DFT results

hybrid DFT (HSE06) run on hexagonal O3 Pd1 Sr1 (P63/mmc) finished: formation energy = -1.37 eV/atom
DFT (r2SCAN) run on rhombohedral Al2 Fe7 La3 (R-3m) finished: avg. Bader charge (La) = 1.10 e, avg. Bader charge (Fe) = -0.63 e, avg. Bader charge (Al) = 0.57 e
DFT-PBEsol run on α-quartz SiO2 (P3221), +2% biaxial strain in the (0001) plane, other dimensions held finished: theoretical minimum direct band gap = 5.938 eV; vs lab value: unstrained SiO2 (P42/mnm): optical gap = 8.75 eV (single crystal, 290 K, optical absorption threshold)
r2SCAN with HSE06 band edges run on hexagonal As1 Cu1 Sr1 (P63/mmc), Sr-on-Cu antisite defect, at the chemical potential limit most favorable to the defect finished: E_f(q = +1, E_F = E_VBM) = 2.67 eV, E_f(q = 0, E_F = E_VBM) = 3.18 eV
r2SCAN+rVV10 run on tetragonal Sb2 Sc1 Y2 (P4/mbm) finished: shortest Sc–Sb bond length = 3.01 Å, shortest Y–Sb bond length = 3.03 Å
r2SCAN+U run on tetragonal Cr1 O6 Pt1 Sb1 (P42nm) finished: one-dimensional rms displacement of Pt atoms at 0 K = 0.023 Å, one-dimensional rms displacement of Cr atoms at 0 K = 0.034 Å, one-dimensional rms displacement of Sb atoms at 0 K = 0.027 Å, one-dimensional rms displacement of O atoms at 0 K = 0.052 Å
DFT (r2SCAN) run on FeRhPt6 (P4/mmm) finished: absorption cross section per unit volume of a small sphere in water from 400 to 700 nm = 10 μm²/μm³, absorption cross section per unit volume of a small sphere in water from 700 to 1350 nm = 2.9 μm²/μm³
DFT (r2SCAN) run on SrHfV2MoO11 (Cc) finished: calculated density = 4.47 g cm⁻³, ΔE vs. competing phases = 44 meV/atom, cohesion energy = 6.22 eV/atom
r2SCAN+U shifted to the HSE06 gap run on tetragonal Co1 Mg30 O32 Sn1 (P4/mmm) finished: static index of refraction (electronic only) = 1.78, clamped-ion dielectric permittivity ε(∞) = 3.18, index of refraction at 589 nm = 1.83, static electronic birefringence = 0.050, refractive-index anisotropy at 589 nm = 0.082, absorption threshold for vertical transitions at α = 1 μm⁻¹ = 3.17 eV
DFT (r2SCAN) run on tetragonal Hf2 Pd2 Zr1 (P4/mbm) finished: intraband plasma frequency = 2.52 eV, root-mean-square Fermi velocity = 2.54 ×10⁵ m/s, ρ_0 × λ = 21.7 ×10⁻¹⁶ Ω m², ħω_p,min = 2.28 eV, ħω_p (max) = 2.95 eV, best-axis ρλ = 16.4 ×10⁻¹⁶ Ω m²
HISS run on rhombohedral Ge1 O6 Ti1 Zn2 (R3) finished: atomic volume = 9.6 Å³/atom
DFT (r2SCAN) run on hexagonal Mg6 Pd1 Sb2 (P-62m) finished: imaginary part of the interband dielectric function at 3 eV = 13, imaginary part of the interband dielectric function at 5 eV = 5.7
DFT (r2SCAN) run on hexagonal Fe6 Ge6 Zr1 (P6/mmm) finished: Zr 4d orbital occupancy per atom = 3.3, occupied Zr 4d band center relative to the Fermi level = -2.52 eV, Fe 3d orbital occupancy per atom = 6.8, occupied Fe 3d band center relative to the Fermi level = -2.89 eV, Ge 4s orbital occupancy per atom = 1.4, occupied Ge 4s band center relative to the Fermi level = -9.31 eV
DFT (r2SCAN) run on tetragonal Fe1 Ta2 (I4/mmm) finished: fractional change in magnetic moment per fractional change in volume = 2.17, bulk modulus = 207 GPa
DFT-PBEsol run on Sc2ZnAl (P4/mmm) finished: second-order elastic constant C13 = 71.30 GPa, second-order elastic constant C33 = 108.8 GPa, second-order elastic constant C44 = 86.88 GPa, ν_H = 0.255, longitudinal sound velocity v_l (polycrystalline) = 6.003 km/s, aggregate shear-wave velocity V_S = 3.442 km/s
DFT (r2SCAN) run on orthorhombic KVO2(IO3)2·H2O (P212121) finished: I 5p orbital occupancy per atom = 2.2, centre of gravity of the occupied I 5p states with respect to the top of the valence band = -4.92 eV, O 2p orbital occupancy per atom = 4.9, centre of gravity of the occupied O 2p states with respect to the top of the valence band = -2.22 eV
MACE-MPA-0 (machine-learned potential) run on orthorhombic Al8 C1 N4 S2 Si1 (Amm2), uniaxial strain ∥ [100]: -4.5%, transverse dimensions constant finished: strain energy = 18.07 meV/atom, applied uniaxial stress (σ > 0 for tension) = -9.394 GPa
r2SCAN with HSE06's shift run on amorphous Si83B11P6 oxide (remark: a learned potential made the glass) finished: theoretical Tauc band gap = 8.071 eV, index of refraction at 633 nm = 1.460
r2SCAN + SOC run on tetragonal Ba8 Bi4 H2 O1 (I4/mmm) (remark: The undoped crystal's own electrons and holes change the coefficient by 10 μV/K or more up to 10¹⁸ per cm³ at 600 K and up to 10¹⁹ at 900 K, and the second set's often at heavier doping and lower temperature too. Those values hang on the gap, and on giving electrons and holes the same relaxation time. r2SCAN usually makes a gap too narrow) finished: carrier concentration n = p in the undoped material at room temperature = 4.7e+15 cm⁻³, carrier concentration n = p in the undoped material at 600 K = 5.9e+17 cm⁻³, carrier concentration n = p in the undoped material at 900 K = 4.5e+18 cm⁻³
DFT (r2SCAN) run on tetragonal Fe1 Ge1 Mn2 N1 (P4/mmm) finished: lightness (L*) = 77, CIELAB red-green coordinate a* = 1, color parameter b* = 3, CIELAB chroma = 3
DFT (r2SCAN) run on orthorhombic Cs1 F5 Rh1 (Imma) finished: formation energy = -2.18 eV/atom
DFT (r2SCAN) run on triclinic LaP5O14 (lanthanum ultraphosphate) (P1) finished: E_hull = 7 meV/atom, cohesion energy = 5.57 eV/atom, calculated density = 3.09 g cm⁻³
DFT-PBEsol run on tetragonal NbAs (niobium monoarsenide) (I41md), strained +0.75% in shear between [100] and [001] finished: strain energy = 0.146 meV/atom, shear stress component = 0.479 GPa
DFT (r2SCAN) run on orthorhombic ordered AuIn1.5Ga4.5 (Immm) finished: imaginary part of the interband dielectric function at 0.5 eV = 185, imaginary part of the interband dielectric function at 0.75 eV = 131, imaginary part of the interband dielectric function at 1 eV = 89, imaginary part of the interband dielectric function at 1.25 eV = 62, imaginary part of the interband dielectric function at 1.5 eV = 52, imaginary part of the interband dielectric function at 2 eV = 33
DFT (r2SCAN) run on CaPd2Si2 (I4/mmm), (101) surface, ending in half a plane of Ca over Pd finished: work function = 2.89 eV
r2SCAN+U run on orthorhombic F6 Fr1 Ni1 Zn1 (Imma) finished: separation of the two highest valence bands in the VBM spin channel = 0.00 eV
r2SCAN+rVV10 with HSE06 band edges run on Sr3P2O8(01-12) [R-3m]/HfS3(001) [P21/m] stack finished: E_v(Sr3P2O8) - E_v(HfS3) = -0.45 eV, E_c(Sr3P2O8) - E_c(HfS3) = 5.15 eV
r2SCAN+rVV10 run on Li2CuAt3 (Cc) finished: avg. Bader charge (Li) = 0.88 e, avg. Bader charge (Cu) = 0.29 e, avg. Bader charge (At) = -0.69 e
r2SCAN+rVV10 run on monoclinic ScO2 (scandium dioxide) (C2/m) finished: formation energy = -3.22 eV/atom
DFT (r2SCAN) run on triclinic N3 Sr2 W1 (P-1) finished: K/G = 2.23, v_l = 4.69 km/s, shear-wave speed c_s = 2.48 km/s, Debye sound velocity v_D = 2.78 km/s, Debye characteristic temperature = 320 K, minimum lattice thermal conductivity = 0.80 W/m·K
DFT (r2SCAN) run on trigonal O6 Ru1 Sc1 Y1 (P-31c) finished: bulk modulus K = 153 GPa
PET-OMAD-S (machine-learned potential) run on tetragonal ordered Mg0.5Zn0.5Te (P-4m2), 2/2 superlattice finished: atomic volume = 30.6 Å³/atom